Simulation summary

Crystal, Symmetry, System, Functional, Remark, Result, experiment
Ca2ZrWO6, P21/c, -, r2SCAN+U, -, mean Bader charge (Ca) 1.60 e; mean Bader charge (Zr) 2.62 e; mean Bader charge (W) 2.49 e; mean Bader charge (O) -1.39 e, -
Fe3Co, P21/m, -, r2SCAN, -, density 8.18 g/cm³, -
Ba₂CaAl₂As₄, No. 12, "promethium dopant on a calcium site (Pm_Ca), in the growth that favours it most", r2SCAN+rVV10 with HSE06 band edges, -, formation energy with Fermi level at valence band top (charge +1) -0.41 eV; formation energy with Fermi level at valence band top (charge 0) 0.41 eV, -
substitutional Se on the Ge/Si site at the NiSi₀.₅Ge₀.₅(010)/Si₀.₅Ge₀.₅(001) interface, -, 1.62×10¹⁴ per cm², r2SCAN, a nearly equal site gives another shift; an idealized interface; this method failed its lab check, segregation energy (from the interior of Si0.5Ge0.5) -1.23 eV; segregation energy (from the interior of NiSi0.5Ge0.5) -0.59 eV; partition energy (inside NiSi0.5Ge0.5 less inside Si0.5Ge0.5) -0.64 eV; shift of the electron barrier (doped less clean) -0.02 eV, -
Rb₃(SeO₄)F, No. 215, -, r2SCAN, -, distance to the next valence band 0.00 eV, -
HfZrSi, No. 46, -, r2SCAN, -, quadrupole coupling size (Zr) 13.5 MHz; highest NQR line (Zr) 3.91 MHz; field gradient Vzz (Si) 4.53 ×10²¹ V/m²; field gradient's asymmetry (Si) 0.00, -
KTl₂IrBr₈, No. 10, -, r2SCAN+rVV10, -, "band centre from the Fermi level (filled shells, Ir 5d) -3.08 eV; electrons per atom (filled shells, Br 4p) 5.3; band centre from the Fermi level (filled shells, Br 4p) -2.76 eV", -
YNi₄Sn₆, No. 121, -, r2SCAN, -, states at the Fermi level 0.46 per eV per atom, -
FeCo₂Ni, No. 160, "(112̄0) facet, 7.4 Å film", r2SCAN, -, density of states within about 0.2 eV of the Fermi level 0.851 states/eV per atom; spin polarisation near the Fermi level -68.28 %; largest spin moment on one atom 3.256 μB, -
ScCo₄In, No. 216, -, r2SCAN, -, log moment slope with log volume 0.97; hydrostatic bulk modulus 139 GPa, -
rhombohedral Sb(0001)/orthorhombic BaSiN₂(010), -, -, r2SCAN+rVV10, this method failed a lab check: work of separation, work of separation 0.48 J/m², -
UVSe₃, No. 62, at 300 K, r2SCAN, -, lattice thermal conductivity within one 100 nm grain (a) 1.8 W/(m K); lattice thermal conductivity within one 100 nm grain (b) 1.5 W/(m K); lattice thermal conductivity within one 100 nm grain (c) 1.1 W/(m K), -
cinnabar (HgS), -, oxygen interstitial (Oᵢ), "the study of a defect (r2SCAN+rVV10, against HSE06's band edges)", -, "defect's formation energy in mid-gap, under the growth that favours it 1.04 eV; interstitial's formation energy in mid-gap, from its element -0.62 eV", -
C₆H₁₈Cl₄P₂Re, No. 14, -, r2SCAN+rVV10, -, hole mass (at 5° from a) 9.9 m_e, -
Dy(H₂PO₂)₃, No. 12, -, r2SCAN+rVV10, -, hole mass (at 3° from a) 2.5 m_e; hole mass (along b) 5.1 m_e; hole mass (at 3° from the normal to the ab plane) 16 m_e, -
FeTeSe, P2/m, -, r2SCAN, -, nearest neighbours (Fe–Se) 2.44 Å; nearest neighbours (Fe–Te) 2.76 Å, -
antiperovskite Fe3SnC, Pm-3m, -, r2SCAN, -, interband ε2 (3 eV) 16; interband ε2 (5 eV) 11, -
Y8SiP3Te4, R-3m, -, r2SCAN+rVV10, -, width of hyperbolic range 0.33 eV; mean interband ε2 from 800 to 2500 nm 1.2, -
orthorhombic SrPbO₃, No. 62, -, B3LYP, -, energy of formation -1.82 eV per atom, "formation enthalpy = -949.4 kJ/mol (powder, 298.15 K, isoperibol solution calorimetry in 6M HCl)"
LaVF5, C2/c, -, r2SCAN+U, -, "electrons per atom (filled shells, F 2p) 5.6; band centre from the valence band top (filled shells, F 2p) -6.45 eV", -
Sr₂Cu(HSeO₃)₂(SeO₃)₂, No. 2, -, r2SCAN+U, -, mean Bader charge (Sr) 1.70 e; mean Bader charge (Cu) 1.23 e; mean Bader charge (H) 0.63 e; mean Bader charge (Se) 2.04 e; mean Bader charge (O) -1.17 e, -
Sr₂ZnSnO₅, No. 36, -, r2SCAN, -, electron Frohlich coupling 1.83; electron polaron binding 98 meV; electron polaron mass 0.47 m_e; hole Frohlich coupling 6.30; mean longitudinal polar phonon 53 meV, -
ordered Ba₀.₅Sr₀.₅AgO₂, No. 139, -, r2SCAN, -, unscreened plasma energy of free electrons 4.36 eV; least unscreened plasma energy over polarisations 0.52 eV; lowest plasmon 2.37 eV; interband onset 1.78 eV; width of clear window above plasmon 0.00 eV; sunlight absorbed by an opaque piece 54 %, -
Sr₃SbI₃, No. 214, -, r2SCAN, -, density 4.20 g/cm³; energy above competing phases -16 meV/atom; cohesive energy 3.45 eV/atom, -
Li2CrVO4, P2/m, -, r2SCAN+U, -, electron density of states mass 2.1 m_e; effective density of conduction states at 300 K 7.7e+19 per cm³; distance to the next conduction band of its spin 1.58 eV; distance to the conduction bottom of the other spin 0.95 eV; hole mass 3.0 m_e; hole density of states mass 2.3 m_e, -
Dy₃GaS₆, No. 36, -, r2SCAN, -, highest phonon frequency 382 cm-1; highest longitudinal phonon frequency at gamma 382 cm-1; mean phonon frequency 197 cm-1; Debye temperature of the mean phonon frequency 378 K; widest phonon gap 8 cm-1; zero point energy 36.6 meV/atom, -
BaMnS₂, No. 62, -, r2SCAN, -, shear modulus 23 GPa; Young's modulus 59 GPa, -
TiNiCuSi₂, No. 119, -, HSE06, -, lowest optical phonon at the zone centre (negative if imaginary) 155.2 cm⁻¹, -
ScRu₂Si, No. 225, -, r2SCAN, -, nearest neighbours (Ru–Si) 2.63 Å; nearest neighbours (Sc–Ru) 2.63 Å, -
C8H16CuN8Pt, P-1, -, HSE06, -, sizes of the largest moments within atomic spheres (Cu) 0.70 μB, -
BaY₂PtO₅, No. 127, -, r2SCAN, -, energy above hull 8 meV/atom; cohesive energy 6.31 eV/atom; density 7.78 g/cm³; formation energy with spin-orbit coupling -2.954 eV/atom, -
La₃Te₄, No. 166, on the lattice of La3Se4, r2SCAN+rVV10, -, density of states within about 0.2 eV of the Fermi level 0.313 states/eV per atom; shear modulus (Hill average) 20.90 GPa; Young's modulus (Hill average) 57.67 GPa; elastic constant C11 106.8 GPa; elastic constant C12 53.34 GPa; elastic constant C13 74.68 GPa, -